Simulation summary

Task: estimate the r2SCAN result for Y2MgCo in P4/mmm.
Answer: mean Bader charge (Y) 1.25 e, mean Bader charge (Mg) -0.54 e and mean Bader charge (Co) -1.95 e

Q: What does HISS give for a (11$\bar{2}$0) slab of hexagonal AsBaPd in P$\bar{6}$m2 (10.8 Å film)?
A: The calculated band gap is 0.00 eV.

Task: estimate the HSE06 result for tetragonal Cu$_2$O$_2$SSeY$_2$ in P4mm.
Answer: electronic permittivity 6.20, refractive index 2.49, birefringence 0.185, reflectance below the gap 0.182 and electronic polarisability 19.1 Å³ per formula unit

Task: estimate the r2SCAN+SOC result for electrons in Zn2TeSe in Cm.
Answer: Seebeck coefficient at 600 K (doping 1e+18 per cm³) -319 μV/K, Seebeck coefficient at 600 K (doping 1e+19 per cm³) -143 μV/K and Seebeck coefficient at 600 K (doping 1e+20 per cm³) -55 μV/K

Q: What does HSE06 give for orthorhombic GdHgRbTe$_3$ in Cmcm?
A: The calculated least direct gap is 1.67 eV and the calculated band gap with spin-orbit coupling is 1.46 eV.

Task: estimate the r2SCAN+SOC result for electrons in monoclinic LiN$_3$ in C2/m.
Answer: highest power factor over relaxation time (300 K) 16 ×10¹⁰ W/(m K² s), highest power factor over relaxation time (600 K) 49 ×10¹⁰ W/(m K² s) and highest power factor over relaxation time (900 K) 75 ×10¹⁰ W/(m K² s)

Task: estimate the r2SCAN+SOC result for orthorhombic CLu$_2$O$_5$ in Fmm2.
Answer: valence spin splitting 2 meV and conduction spin splitting 26 meV

Q: What does r2SCAN+rVV10 give for tetragonal AgBi$_2$Sr in P4/nmm?
A: The states at the Fermi level per eV per atom of its element (Sr 4d) is 0.38, the states at the Fermi level per eV per atom of its element (Ag 4d) is 0.11, the states at the Fermi level per eV per atom of its element (Bi 6s) is 0.022 and the states at the Fermi level per eV per atom of its element (Bi 6p) is 0.77.

Q: What does PET-OMAD-S (machine-learned potential) give for rhombohedral AsGa$_2$In$_2$Sb$_3$ in R3m?
A: The bulk modulus is 45 GPa.

Q: What does r2SCAN give for thiospinel CuIr$_2$S$_4$ in Fd$\bar{3}$m?
A: The highest phonon frequency is 406 cm-1, the mean phonon frequency is 232 cm-1, the Debye temperature of the mean phonon frequency is 445 K, the widest phonon gap is 106 cm-1, the zero point energy is 43.2 meV/atom and the isochoric specific heat at 298 K is 0.269 J/(g K).

Task: estimate the CHGNet 0.3.0 (machine-learned potential) result for tetragonal Hf$_5$N$_4$ in I4/m (-3.6% biaxial strain in the (110) plane).
Answer: volume 12.5 Å³ per atom

Q: What does r2SCAN+SOC give for electrons in tetragonal Ba$_5$O$_2$Sb$_2$ in P4/mmm (remark: The undoped crystal's own electrons and holes change the coefficient by 10 μV/K or more up to 10¹⁸ per cm³ at 600 K and up to 10¹⁹ at 900 K, and the second set's often at heavier doping and lower temperature too. Those values hang on the gap, and on giving electrons and holes the same relaxation time. r2SCAN usually makes a gap too narrow. HSE06 gives these bands a gap of 0.68 eV)?
A: The highest power factor over relaxation time (300 K) is 2.4 ×10¹⁰ W/(m K² s), the highest power factor over relaxation time (600 K) is 6.6 ×10¹⁰ W/(m K² s) and the highest power factor over relaxation time (900 K) is 12 ×10¹⁰ W/(m K² s).

Q: What does r2SCAN+rVV10 give for trigonal CrSSe$_3$TiZn in P3m1?
A: The density is 5.09 g/cm³, the energy above competing phases is 37 meV/atom and the cohesive energy is 4.15 eV/atom.

Q: What does r2SCAN+rVV10 give for monoclinic C$_{16}$H$_{14}$Br$_2$N$_2$ in P2$_1$/c?
A: The mean Bader charge (C) is 0.11 e, the mean Bader charge (H) is 0.06 e, the mean Bader charge (N) is -1.24 e and the mean Bader charge (Br) is -0.09 e.

Task: estimate the r2SCAN+rVV10 with HSE06 band edges result for monolayer h-BN supported on Ti$_2$CCl$_2$.
Answer: electron barrier 3.598 eV and hole barrier 2.023 eV

Q: What does r2SCAN give for cubic perovskite CaCsF$_3$ in Pm$\bar{3}$m (at 300 K)?
A: The frequency below which heat is carried in 100 nm grains (50%) is 196 cm-1 and the frequency below which heat is carried in 100 nm grains (90%) is 282 cm-1.

Q: What does r2SCAN give for Ca2CdAs2 in Cmc21?
A: The refractive indices for light polarised (along a) is 3.037, the refractive indices for light polarised (along b) is 3.082 and the refractive indices for light polarised (along c) is 2.990.

Q: What does MS-B86bl give for monoclinic As$_2$HgSn in Cm?
A: The calculated band gap is 0.00 eV.

Task: estimate the HSE06 result for migration of the N$_\text{O}$–V$_\text{O}$ pair in polar orthorhombic HfO$_2$ (charge state +1) (remark: this method missed its lab check).
Answer: migration barrier (along [0 0 1]) 1.30 eV

Task: estimate the r2SCAN result for tetragonal HoRh$_2$Si$_2$ in I4/mmm.
Answer: bulk modulus 169 GPa

Task: estimate the r2SCAN with HSE06 band edges result for Si$_\text{Ga}$ in rhombohedral F$_3$Ga in R$\bar{3}$c (remark: further charges may be stable).
Answer: emission width at 300 K (hole capture at charge 0) 0.92 eV

Q: What does r2SCAN+rVV10 give for In2W3Mo3Se3S3 in P-6 (no spin)?
A: The energy of formation is -0.44 eV per atom.

Q: What does r2SCAN+rVV10 give for tetragonal IrLa$_5$S$_4$ in I4/m?
A: The states at the Fermi level per eV per atom of its element (La 5d) is 1.29, the states at the Fermi level per eV per atom of its element (La 4f) is 0.14, the states at the Fermi level per eV per atom of its element (Ir 5d) is 0.37 and the states at the Fermi level per eV per atom of its element (S 3p) is 0.077.

Task: estimate the r2SCAN+rVV10 result for monoclinic HfTe$_3$ in P2$_1$/m.
Answer: net moment 0.00 μB per atom

Task: estimate the PBEsol result for cubic Be$_5$Fe in F$\bar{4}$3m.
Answer: density of states within about 0.2 eV of the Fermi level 0.539 states/eV per atom, spin polarisation near the Fermi level -55.96 %, largest spin moment on one atom 1.281 μB, magnetocrystalline anisotropy (positive for an easy axis) 0.000 meV/atom, magnetocrystalline anisotropy per volume (positive for an easy axis) 0.000 MJ/m³ and orbital moment of the most magnetic element 0.098 μB

Q: What does r2SCAN give for monoclinic FO$_5$RbTaV in Cc?
A: The net moment is 0.00 μB per atom.

Task: estimate the r2SCAN result for Zr2TaRu5Si2 in P4/mbm.
Answer: unscreened plasma energy of free electrons 2.60 eV, least unscreened plasma energy over polarisations 0.68 eV, lowest plasmon 21.04 eV, sunlight absorbed by an opaque piece 48 %, daylight through a 10 nm film 16 % and width of hyperbolic range 0.21 eV

Task: estimate the r2SCAN result for rhombohedral BaCs$_2$O$_7$P$_2$ in R$\bar{3}$m (no spin).
Answer: volume 20.0 Å³ per atom
Experimentally, BaCs2O7P2 (P21/c) has a volume of 18.54 Å³/atom (296 K, diffraction).

Task: estimate the BLYP result for tetragonal F$_4$La$_2$S$_2$Sr in I4/mmm.
Answer: volume 19.1 Å³ per atom

Q: What does HSE06+SOC give for electrons in CsYbBr3 in Pm-3m?
A: The Seebeck coefficient at 900 K (doping 1e+18 per cm³) is -492 μV/K, the Seebeck coefficient at 900 K (doping 1e+19 per cm³) is -297 μV/K and the Seebeck coefficient at 900 K (doping 1e+20 per cm³) is -130 μV/K.

Q: What does PET-MAD-S 1.6 (machine-learned potential) give for tetragonal PtTi in P4/mmm?
A: The energy of formation is -0.97 eV per atom.

Q: What does r2SCAN+rVV10 give for monoclinic C$_{18}$H$_{30}$O$_{24}$Zn$_3$ in C2?
A: The elastic constant (C46) is 11.2 GPa.